Calculated properties

## Ba4SrFeW2O12 in C2/m
r2SCAN+U results
bulk modulus B0: 112 GPa

## monoclinic hexavanadium tridecaoxide (V6O13) in C2/m
revPBE+D3 results
bulk modulus B0: 170 GPa

## MgCr2O4 in Cmcm
rev-vdW-DF2 results
bulk modulus B0: 193 GPa
lab value: bulk modulus 185.4 GPa (with its pressure derivative fixed at 4, by x-ray diffraction under pressure)

## tetragonal zirconium silicon sulfide (ZrSiS) in P4/nmm
r2SCAN results
bulk modulus B0: 133 GPa
lab value: bulk modulus 141 GPa (tetragonal PbFCl-type, high-pressure synchrotron XRD)

## orthorhombic ZrV5 intermetallic in Cmmm
PBEsol results
bulk modulus B0: 160 GPa

## tetragonal Ru6ZnSi (ruthenium zinc silicide) in P4/mmm
PET-OMat-S (machine-learned potential) results
bulk modulus B0: 245 GPa

## orthorhombic Y2TiO5 (yttrium titanium oxide) in Pnma
r2SCAN results
bulk modulus B0: 151 GPa

## orthorhombic TaMoPt2 intermetallic in Pmm2
r2SCAN results
bulk modulus B0: 280 GPa

## tetragonal Al2SSe2 in I41md
PET-OMat-S (machine-learned potential) results
bulk modulus B0: 27 GPa

## rhombohedral Sn7Pb6Si (tin lead silicide) in R3m
PET-MAD-S 1.6 (machine-learned potential) results
bulk modulus B0: 38 GPa

## monoclinic Tl2Hg3Te4 (thallium mercury telluride) in C2/c
r2SCAN+rVV10 results
bulk modulus B0: 25 GPa

## tetragonal VPdPt6 intermetallic in P4/mmm
r2SCAN results
bulk modulus B0: 252 GPa